Within DFT (r2SCAN), B2 Rh5 Sn1 Y2 (space group P4/mbm, No. 127) is found to have a bare plasma frequency ω<sub>pl</sub> of 3.29 eV, a v<sub>F</sub>,rms of 5.73 ×10⁵ m/s, an interconnect figure of merit ρλ of 26.8 ×10⁻¹⁶ Ω m², a plasma frequency along the direction where it is lowest of 1.36 eV, an ω<sub>p</sub>,max of 5.37 eV and a resistivity–mean free path product along the best axis of 10.3 ×10⁻¹⁶ Ω m².

Within hybrid DFT (HSE06), Pb3 S1 Se1 Sn1 Te2 (space group C2, No. 5) is found to have a cell volume per atom of 31.3 Å³ per atom.

Within r²SCAN+D3(BJ), a sheet of Br6 Ca2 Hg1 (space group C2/m, No. 12) (layer number N = 1) is found to have a computed lowest direct band-gap energy E<sub>dir</sub> of 2.829 eV.

Within r²SCAN-L, Au1 Mg1 Zn2 (space group I4/mmm, No. 139) is found to have a computed band gap E<sub>g</sub> of 0.00 eV.

copper(I) dicyanamide (space group Cmcm, No. 63) was studied in vdW-DF3-opt1 (remark: doubtful: it relaxed to a cell whose proportions differ from the given one's by over 8%), where its formation enthalpy equals 0.29 eV atom⁻¹.

The neutral V<sub>O</sub> defect in Mo2 Nb2 O11 (space group Pmn2<sub>1</sub>, No. 31) was studied in DFT (r2SCAN), where its vacancy-induced change in total magnetic moment equals 1.08 μB.

Within r²SCAN+rVV10, tetragonal potassium tetrafluoroaluminate (001) on tetragonal tellurium dioxide (100) is found to have an interfacial work of separation of 0.439 J m-2, a minimum distance across the interface d<sub>min</sub> of 2.50 Å and an interfacial dipole energy of -1.25 eV.

Bi2 Cs2 Pb1 (space group Ibam, No. 72) was studied in r²SCAN+rVV10, where its formation enthalpy equals -0.36 eV atom⁻¹.

Within DFT (r2SCAN), V5Ge (space group Cmmm) is found to have an elastic shear modulus of 72.5 GPa, an E-modulus of 190 GPa, a Poisson's ratio σ of 0.31, a ρ of 6.77 g/cm^3, a bulk modulus under hydrostatic loading of 168 GPa and an elastic anisotropy index Aᵁ of 0.17.

Within r²SCAN+rVV10, In1 Te5 (space group Cm, No. 8) is found to have a cell volume per atom of 31.3 Å³ per atom.

Within hybrid DFT (HSE06), ZrIrIn5 (space group P4/mmm) is found to have a density of electronic states g(E) within roughly 0.4 eV on either side of the Fermi level of 0.346 states/eV per atom.

Cs2 Ir1 O12 Te3 (space group C2/m, No. 12) (absolute temperature 600 K) was studied in DFT (r2SCAN), where its frequency at 50% cumulative lattice thermal conductivity for 100 nm grains equals 80 cm^-1 and its frequency at 90% cumulative lattice thermal conductivity for 100 nm grains equals 301 cm^-1.

Al2 Ge1 N4 Zn1 (space group I-42m, No. 121) was studied in r²SCAN with the gap of HSE06, with independent particles, where its optical constant k of the film at 365 nm equals 0.00 and its Re(ñ) of the film at 365 nm equals 2.27.

The Mg<sub>In</sub> defect in orthorhombic lanthanum indium oxide (at the allowed chemical potentials that minimize its formation energy) was studied in r²SCAN with HSE06 band edges, where its formation energy in the +1 charge state with the Fermi level at the valence band maximum equals 1.05 eV, its formation energy in the 0 charge state with the Fermi level at the valence band maximum equals 1.51 eV and its formation energy in the -1 charge state with the Fermi level at the valence band maximum equals 2.11 eV.

Cs1 O3 Rb1 Sn2 (space group R-3m, No. 166) was studied in DFT-PBEsol, where its electron effective mass m* equals 0.28 m_0.

Within vdW-DF3-opt2, C<sub>18</sub>H<sub>8</sub>N<sub>4</sub>O<sub>2</sub> (space group C2/m, No. 12) (at p = 2 GPa) is found to have a directional harmonic mean hole mass ⟨1/m<sub>h</sub>*⟩⁻¹ of 1.664 m_0.

SrCrF5 (space group C2/c) was studied in r²SCAN+U, where its E<sub>hull</sub> equals 25 meV atom⁻¹ and its ρ equals 3.55 g/cm^3.

Within r²SCAN with HSE06 band edges, the H<sub>i</sub> defect in Ag1 P1 S4 Zn1 (space group Pna2<sub>1</sub>, No. 33) (remark: further charges may be stable) is found to have a (+1/-1) level relative to the valence band maximum of 1.83 eV and a (+1/-1) level's depth below the conduction band minimum of 1.56 eV.

Experiment gives CrB2 (P6/mmm) a C33 of 343.3 GPa (single crystal, 300 K, rectangular parallelepiped resonance), a C44 of 143.1 GPa (single crystal, 300 K, rectangular parallelepiped resonance) and a C66 of 233.2 GPa (single crystal, 300 K, rectangular parallelepiped resonance). AlB2-type chromium diboride was studied in optB88-vdW, where its c<sub>33</sub> equals 429 GPa, its c<sub>44</sub> equals 137 GPa and its c<sub>66</sub> equals 233 GPa.

The Ni<sub>Al</sub> defect in Al5 C3 N1 (space group P6<sub>3</sub>/mmc, No. 194) (4f site at (1/3, 2/3, 0.05), at the chemical potential limit minimizing the defect formation energy) was studied in r²SCAN with HSE06 band edges, where its midgap formation energy equals 3.11 eV.

Within DFT (r2SCAN), LaY (space group Pmmn) is found to have a bare plasma frequency ω<sub>pl</sub> of 2.56 eV, a v<sub>F</sub>,rms of 2.66 ×10⁵ m/s, an interconnect figure of merit ρλ of 21.8 ×10⁻¹⁶ Ω m², a plasma frequency along the direction where it is lowest of 1.50 eV, an ω<sub>p</sub>,max of 3.06 eV and a resistivity–mean free path product along the best axis of 16.2 ×10⁻¹⁶ Ω m².

Within DFT (r2SCAN), Pd1 Pt1 Zn2 (space group I4/mmm, No. 139) is found to have a formation enthalpy of -0.63 eV atom⁻¹.

Within DFT (r2SCAN), the neutral Zr<sub>Sn</sub> defect in a sheet of S6 Sn1 Ti1 Zr1 (36 atoms/cell) (remark: doubtful) is found to have a conduction band minimum below the vacuum level of 5.86 eV.

B1 Ir1 Pd1 (space group Fdd2, No. 43) was studied in DFT (r2SCAN), where its nearest-neighbour bond length d(Ir–B) equals 2.11 Å and its nearest-neighbour bond length d(Pd–B) equals 2.26 Å.

Within Boltzmann equation in r²SCAN+rVV10, HgInAsSe (space group R3m) is found to have a relative coherence contribution to the lattice thermal conductivity at room temperature (BTE, r2SCAN) of 4.00 % and a mean phonon Γ/ω at room temperature (r2SCAN BTE) of 4.40 %.

Within r²SCAN with HSE06 band edges, N on Ga's site in Ga7BN8 (space group Cm) (site 4b at 0.27 0.25 0.51) (remark: further charges may be stable) is found to have a number of unpaired spins in charge state +2 of 0.00, a number of unpaired spins in charge state +1 of 1 and a number of unpaired spins in charge state 0 of 0.00.

a hexagonal Al<sub>5</sub>C<sub>3</sub>N (0001)/cubic gallium nitride (111)A junction was studied in r²SCAN+rVV10 with HSE06 band edges, where its valence band discontinuity ΔE<sub>v</sub> (positive if higher in Al<sub>5</sub>C<sub>3</sub>N) equals 0.981 eV and its conduction band discontinuity ΔE<sub>c</sub> (positive if higher in Al<sub>5</sub>C<sub>3</sub>N) equals 0.278 eV.

Ag10 La1 Sr1 (space group Pmmm, No. 47) was studied in HISS, where its density of electronic states g(E) within roughly 0.4 eV on either side of the Fermi level equals 0.405 states/eV per atom.

Within DFT (r2SCAN), Ti2Rh3In2 (space group R-3m) is found to have an elastic constant C<sub>11</sub> of 235 GPa, an elastic constant C<sub>12</sub> of 101 GPa, an elastic constant C<sub>13</sub> of 112 GPa, an elastic constant C<sub>33</sub> of 216 GPa, an elastic constant C<sub>44</sub> of 63.6 GPa and an elastic constant C<sub>14</sub> of 10.8 GPa.

Within hybrid DFT (HSE06), half-Heusler ScRhTe (111) (terminated by a half layer of Te over Sc, from the bulk band edges) is found to have a conduction band minimum below the vacuum level of 3.45 eV.

Al3 Cr1 Hf2 (space group P6<sub>3</sub>/mmc, No. 194) was studied in DFT (r2SCAN), where its L* equals 78, its CIELAB red-green coordinate a* equals 2, its b* value equals 4 and its chroma in the CIE L*a*b* colour space equals 4.

lead fluoride sulfate (space group C2/c, No. 15) was studied in r²SCAN shifted to the HSE06 gap, where its direct optical absorption onset E<sub>onset</sub> at 1 μm⁻¹ equals 5.19 eV, its computed excess of the optical onset over the energy gap equals 0.14 eV, its direct optical absorption onset E<sub>onset</sub> at 10 μm⁻¹ equals 5.75 eV, its direct contribution to the absorption coefficient at 589 nm equals 0.00 per μm and its limiting efficiency of a 0.5-micrometre-thick solar cell based on the direct absorption spectrum equals 0.0 %.